[HSEsol] CsLaSi2O6 (P4/mmm): calculated minimum direct band gap = 2.969 eV
[r²SCAN] SrSc2O4 (Pnma): magnetic moment = 0.00 Bohr magnetons per atom
[r2SCAN+rVV10 with HSE06 band edges] P4_12_12 SiO2(001)/Fm-3m LaP(100) interface: VBO (film relative to the substrate) = -3.85 eV, CBO (film relative to the substrate) = 3.63 eV
[r²SCAN] AlMo8V2 (C2/m): imaginary part of the interband dielectric function at 0.5 eV = 116, imaginary part of the interband dielectric function at 0.75 eV = 76, imaginary part of the interband dielectric function at 1 eV = 77, imaginary part of the interband dielectric function at 1.25 eV = 62, imaginary part of the interband dielectric function at 1.5 eV = 46, imaginary part of the interband dielectric function at 2 eV = 32
[HSE06] TiSrRbBr6 (Cc): calculated smallest direct gap = 2.63 eV
[HSE06] Cs2Al2O7H6 (Aea2): calculated E_gap = 6.37 eV
[LDA] open-framework silicon (Si24), uniaxially strained by -0.8% along [001]: electron effective mass m* = 0.27 m₀ [experimental value: unstrained Si (phase not stated): electron mass 0.19 m_e (lowest value of the anisotropic mass)]
[r²SCAN] Ga2SiS5 (C222_1): formation energy = -0.77 eV/atom
[r²SCAN] NaCl-type gadolinium phosphide: Drude plasma energy ħΩ_p = 1.49 eV, Fermi-surface rms average of v_F = 5.11 ×10⁵ m/s, interconnect figure of merit ρλ = 119 ×10⁻¹⁶ Ω m² [experimental value: plasma energy 1.53 eV (single crystal, 300 K, free-electron part after removing interband transitions; sample-dependent carrier density, Kramers-Kronig reflectivity analysis)]
[r2SCAN+rVV10 with HSE06 band edges] CdAg2SiTe4 (I-42m), Sr incorporated on the Ag sublattice: (0/+1) defect level above the top of the valence band = 1.10 eV, (0/+1) defect level below the bottom of the conduction band = 0.01 eV
[r²SCAN] Sc2TiO5 (Cmc21), (110) surface, ending in 2 O over O: calculated E_gap at the surface = 3.40 eV
[r2SCAN+rVV10] La6Sb2PTe3 (C2/m): La 5d partial density of states at the Fermi level per eV per La atom = 0.63, La 4f partial density of states at the Fermi level per eV per La atom = 0.093, Sb 5s partial density of states at the Fermi level per eV per Sb atom = 0.003, Sb 5p partial density of states at the Fermi level per eV per Sb atom = 0.075, P 3p partial density of states at the Fermi level per eV per P atom = 0.037, Te 5s partial density of states at the Fermi level per eV per Te atom = 0.002
[WC] AgLa2O3H (Immm): cell volume per atom = 14.2 A^3/atom
[HSE06] scheelite strontium tungstate: BTE-calculated a-axis lattice thermal conductivity κ_L at T = 300 K at the HSE06 level = 2.60 W/m-K, lattice thermal conductivity along the b axis at 300 K from the Boltzmann transport equation with HSE06 = 2.60 W/m-K, c-axis κ_l at T = 300 K obtained by solving the BTE at the HSE06 level = 2.50 W/m-K, phonon mean free path at 50% cumulative lattice thermal conductivity at 300 K (BTE, HSE06) = 14.7 nm, HSE06-BTE average κ_lat at 300 K with no isotope scattering = 2.58 W/m-K, four-phonon scattering fraction for heat-carrying phonons at 300 K (BTE, HSE06) = 7.4 % [experimental value: thermal conductivity 3.133 W/(m K) (in the basal plane, 303.15 K, laser flash diffusivity with DSC specific heat), thermal conductivity 2.95 W/(m K) (along c, at 303 K, by the laser flash method, on a single crystal)]
[HSE06] Al2BaSb2O7 (R32), Al-on-Sb antisite (remark: further charges may be stable): (−2/0) defect level above the top of the valence band = 4.30 eV, (−2/0) defect level below the bottom of the conduction band = 0.15 eV
[HSE06] Pm2TlLiS4 (Cmcm) (remark: 4f levels left out): calculated smallest direct gap = 2.43 eV, calculated SOC-corrected band gap = 2.19 eV, calculated min. direct gap (incl. SOC) = 2.42 eV
[r2SCAN+rVV10] glassy 62Nb2O5–38La2O3 (mol%) (remark: a learned potential made the glass): κ_min (Cahill-Pohl, 300 K) = 0.80 W/m-K, high-temperature amorphous limit of thermal conductivity (Cahill–Pohl) = 0.87 W/m-K, P-wave velocity V_P = 4.60 km/s, transverse elastic wave velocity = 2.35 km/s
[PBEsol+DMFT at 600 K with J = 0.5 eV and a fixed double counting] ScTi4CoPd14 (P4/mmm), j: 0.5, double counting: fixed, bands: pbesol, kelvin: 600: minimum of the magnetic-ion character at the VBM and at the CBM (DMFT, 0 if gapless or if the gap is set by a wide band) = 0.00 %
[r2SCAN+rVV10] Pm-3m NdB6(111) covered by P6_3/mmc Zr(0001): work of interfacial separation = 3.09 J/m^2, shortest interfacial contact distance = 2.33 Å, V_CPD = 0.28 eV
[HSE06] S2I2O11 (P21/c), F on O's site, site 4e at 0.08 0.67 0.68: (−1/+1) defect level above the top of the valence band = 2.74 eV, (−1/+1) defect level below the bottom of the conduction band = 1.59 eV
[r²SCAN] RuMgLa (P-62m): optical dielectric constant (real part, 633 nm) = -7.0, ε_2 at 633 nm = 29
[r²SCAN] LiPTeO5 (P-1): hull distance = 0.0 meV/atom, cohesive energy per atom = 4.64 eV/atom, crystallographic density D_x = 4.06 g/cm3, spin-orbit-corrected formation energy per atom = -1.948 eV/atom
[PBEsol] SnTaTi2 (P4_2/mmc), +1% biaxial strain parallel to (001): cell volume per atom = 17.9 A^3/atom
[r²SCAN] diamond(110) contacted by Zr3Cu4Si2: interfacial energy = 4.10 J/m^2
[r2SCAN+SOC] sodium indium tungstate (NaInW2O8) (P2/c): SOC-induced valence-band spin splitting = 0.00 meV, linear-in-k valence-band spin-splitting parameter = 0.00 eV Å, spin splitting Δ_CB = 0.00 meV, coefficient α of the linear-in-k spin splitting in the conduction band = 0.00 eV Å
[r2SCAN+U] V2Cu3Bi4O14 (P-1): magnetic moment = 0.00 Bohr magnetons per atom
[r2SCAN+rVV10] MgYCsSe3 (P2_1/m): average Bader volume of Cs = 38.6 Å3, average Bader volume of Y = 15.4 Å3, average Bader volume of Mg = 6.3 Å3, average Bader volume of Se = 41.9 Å3
[r²SCAN] InPd9Nb2 (P4/mmm) (remark: metallic, and in good metals electrons carry most of the heat): Pugh's ratio B/G = 2.56, v_l = 5.07 km/s, v_t = 2.57 km/s, mean sound speed = 2.88 km/s, T_Debye = 344 K, κ_min = 0.91 W/m-K
[r²SCAN] orthorhombic MgSiN2 (Pna21), +2.25% biaxial strain in the (100) plane: cell volume per atom = 10.9 A^3/atom
[r²SCAN] CoWGe (Pnma): calculated E_gap = 0.00 eV
[r²SCAN] NbTa3Ca3N8 (R-3m): ratio of absorption cross-section to particle volume for a small sphere suspended in water at wavelengths of 400 to 700 nm = 7.3 μm²/μm³, ratio of absorption cross-section to particle volume for a small sphere suspended in water at wavelengths of 700 to 1350 nm = 18 μm²/μm³
[r²SCAN] In2Ag7Sr3 (R-3m): Drude plasma energy ħΩ_p = 3.38 eV, Fermi-surface rms average of v_F = 4.44 ×10⁵ m/s, interconnect figure of merit ρλ = 22.2 ×10⁻¹⁶ Ω m², minimum plasma frequency = 3.30 eV, ħω_p (max) = 3.53 eV, ρ_0λ along the best axis = 21.7 ×10⁻¹⁶ Ω m²